Calculated properties

When tetragonal perovskite monostrontium ruthenate [I4/mcm, no. 140] (under uniaxial strain of +2% in the [001] direction) is calculated with HSE06 hybrid DFT, the density of states within about 0.2 eV of the Fermi energy is 0.165 states/eV per atom, the near-EF spin polarization is -99.81 %, the maximum local spin moment is 1.254 Bohr magnetons, the strain energy per atom is 3.354 meV per atom and the applied uniaxial stress (σ > 0 for tension) is 4.548 GPa. As measured, unstrained SrRuO3 (perovskite, Pnma) has an ordered moment of 1.4 μB (for Ru, neutron diffraction). When MnPt5Zn4 [P4/mmm, no. 123] is calculated with r²SCAN + SOC, the magnetocrystalline anisotropy constant is -0.63 MJ/m³ and the MAE is -0.56 meV per magnetic atom. We ran r2SCAN meta-GGA on SrMg3Ni [Pm-3m] and found that its electronic DOS at the Fermi energy is 0.49 per eV per atom. We ran AM05 on stephanite (Ag5SbS4) and found that its lattice parameter along the a axis is 7.661 Å, its lattice parameter b is 12.184 Å and its c-axis lattice parameter is 8.766 Å. Experimentally, it has a = 7.833, b = 12.458, c = 8.527 Å (single crystal, 293 K, single-crystal X-ray diffraction, on the paper's own axes). When TbMoB4 [Pbam, no. 55] (temp. 600 K) is calculated with r2SCAN meta-GGA, the percentage ratio of third-order to harmonic forces under classical thermal sampling is 16, the four-phonon scattering as a percentage of all scattering of heat-carrying phonons is 3 and the percentage contribution of tunneling to thermal conductivity is 3. When TiVB4 [P6/mmm, no. 191] is calculated with DFT (PBEsol), the enthalpy of formation is -0.96 eV atom⁻¹. When LaMnSb2 [P4/nmm] is calculated with r²SCAN+rVV10, the density of states at the Fermi level with spin-orbit coupling is 0.24 per eV per atom. We ran r²SCAN+rVV10 on the (10-1) surface plane of calcium diantimonide [P2_1/m, no. 11] (outermost layer Sb, subsurface Ca) and found that its work function Φ is 3.52 eV. When a neutral lanthanum-on-silver antisite defect (La_Ag) in La2AgGa2 [C2/m, no. 12] (calculated in a cell of 30 atoms) is calculated with HSE06 hybrid DFT, the density of states within about 0.4 eV of the Fermi energy is 0.622 states/eV per atom. We ran r²SCAN+U on ZnCrTi(PO4)3 [R3c, no. 161] and found that its band gap pressure coefficient is -4.2 meV/GPa, its computed bandgap volume deformation potential αV is 0.63 eV, its computed rate of change of the minimum vertical gap with the natural logarithm of volume is 0.27 eV, its log-log slope of magnetic moment versus volume is 0.07 and its K is 150 GPa. We ran r2SCAN meta-GGA on magnesium difluoride [P-6m2, no. 187] and found that its enthalpy of formation is -3.61 eV atom⁻¹. As measured, MgF2 (P42/mnm) has a formation enthalpy of -1120 kJ/mol (298 K, thermochemical tables). We ran r²SCAN+rVV10 on Cs3BaCa2I9 [P-3m1, no. 164] and found that its energy above the convex hull is 68 meV per atom, its atomisation energy per atom is 3.31 eV atom⁻¹, its ρ is 3.90 g/cm3 and its formation energy per atom including spin-orbit coupling is -1.819 eV atom⁻¹. We ran HSE06 hybrid DFT on Ba5AlRu2O11 [Pnma, no. 62] and found that its computed band gap Eg is 1.98 eV. We ran r2SCAN meta-GGA on Fe5Ir [P4/mmm, no. 123] and found that its position of the reflectivity dip is 470 nm and its reflectance at the dip is 51 %. When YVF5 [C2/c, no. 15] (temp. 300 K) is calculated with r²SCAN+U, the 50% thermal conductivity accumulation frequency is 61 cm^-1 and the 90% thermal conductivity accumulation frequency is 206 cm^-1. We ran HSE06 hybrid DFT on Zn(SH)2 [Fdd2, no. 43] and found that its computed Eg^dir is 4.32 eV. When HfTa6P4 [P-6m2] is calculated with MACE-MPA-0 (machine-learned potential) (remark: doubtful: the cell is unstable against strain in DFT), the elastic stiffness constant C44 is 96.69 GPa, the isotropic Poisson ratio (VRH) is 0.338, the longitudinal sound velocity vl (polycrystalline) is 5.035 km/s, the vt (polycrystal) is 2.490 km/s and the Debye temperature ΘD from the average sound velocity is 329.6 K. We ran r²SCAN+rVV10 on tetragonal TiAl3(112)/Chevrel-phase Mo3Te4(10-11) and found that its separation work is 1.46 J m⁻², its shortest nearest-neighbor distance across the interface is 2.75 Å and its contact potential difference (CPD) is -0.768 eV. When Ca2Sn3O8 [C2/m, no. 12] is calculated with r2SCAN meta-GGA, the modulus of rigidity is 51 GPa and the elastic modulus (E) is 135 GPa. When Hg3PuS2Cl6 [C2/m, no. 12] is calculated with r²SCAN+rVV10, the effective density of states in the valence band at room temperature is 5.1e+19 cm^-3, the energy offset ΔE to the next same-spin valence band is 0.04 eV and the energy offset to the valence-band maximum of the other spin channel is 0.29 eV. We ran HSE06 + SOC on chalcopyrite zinc tin diphosphide and found that its undoped Seebeck coefficient at 900 K is -351 uV/K. We ran r²SCAN+rVV10 on β-BaCu4S3(011)/tetragonal BaTiO3(210) and found that its separation work is 1.08 J m⁻², its shortest nearest-neighbor distance across the interface is 2.60 Å and its interface dipole potential is 2.24 eV. When a pair made of sodium on the zinc site and lithium on the zinc site (Na_Zn–Li_Zn) in wurtzite zinc monoxide is calculated with HSE06 hybrid DFT (remark: a level of Li_Zn(0) may be missing; Li_Zn probably holds its hole too weakly here; a level of Na_Zn may be missing), the pairing energy (positive = bound) for Li_Zn[0] + Na_Zn[−1] ⇌ (Li_Zn-Na_Zn)[−1] is 0.39 eV. We ran r2SCAN meta-GGA on Ti6AlGe [P-6m2, no. 187] and found that its volume-normalized absorption cross section of a small nanosphere in water (400–700 nm) is 14 μm²/μm³ and its volume-normalized absorption cross section of a small nanosphere in water (700–1350 nm) is 4.9 μm²/μm³. When C8H16CoO12 [P-1, no. 2] is calculated with r²SCAN+U+rVV10, the Co 3d orbital occupancy per atom is 7.2, the centre of gravity of the occupied Co 3d states with respect to the top of the valence band is -2.87 eV, the H 1s orbital occupancy per atom is 0.4, the centre of gravity of the occupied H 1s states with respect to the top of the valence band is -8.09 eV, the C 2p orbital occupancy per atom is 2.3 and the centre of gravity of the occupied C 2p states with respect to the top of the valence band is -5.68 eV. When KMnCrCl6 [P-31c] is calculated with r²SCAN+U+rVV10, the μ_0M_s is 0.40 T. We ran r2SCAN meta-GGA on HgAl2S4 [Fd-3m, no. 227] and found that its average self-force constant of Hg is 87 N/m, its average self-force constant of Al is 132 N/m and its average self-force constant of S is 150 N/m. We ran r2SCAN meta-GGA on Zr2Ge [P-62m] and found that its average frequency weighted by the Zr partial VDOS is 166 cm^-1 and its average frequency weighted by the Ge partial VDOS is 175 cm^-1. We ran r²SCAN+rVV10 on zinc-blende ZnTe(110)/monoclinic HfSe3(001) and found that its separation work is 0.202 J m⁻², its shortest nearest-neighbor distance across the interface is 3.65 Å and its interface dipole potential is 0.0605 eV. We ran r2SCAN meta-GGA on Mg7Pt2Au2 [Imm2, no. 44] and found that its stiffness matrix element C44 is 32.4 GPa, its stiffness matrix element C55 is 41.1 GPa and its stiffness matrix element C66 is 50.2 GPa. We ran r²SCAN+rVV10 with HSE06 band edges on a missing selenium atom (v_Se) in orthorhombic diantimony triselenide (4c site (0.24, 0.25, 0.23), most favorable growth conditions for this defect) (remark: further charges may be stable; The perfect crystal gains by a distortion that a defect or a carrier set off in another calculation, so it is probably unstable at 0 K, and these numbers are for the undistorted form; From another starting structure this defect rearranged the whole cell, so a lower form exists, its energies are upper limits, and its levels may be wrong) and found that its E_form (EF at midgap) is 0.38 eV. We ran a dielectric-dependent hybrid + SOC on the junction between La0.5Y0.5Al0.25Ga0.75O3 and KTa0.75Nb0.25O3 (substrate: LaAl0.75Y0.25O3(001)) and found that its valence band offset ΔEv (positive if lower in KTa0.75Nb0.25O3) is -0.109 eV, its computed band gap Eg of La0.5Y0.5Al0.25Ga0.75O3 is 6.334 eV and its computed band gap Eg of KTa0.75Nb0.25O3 is 3.552 eV.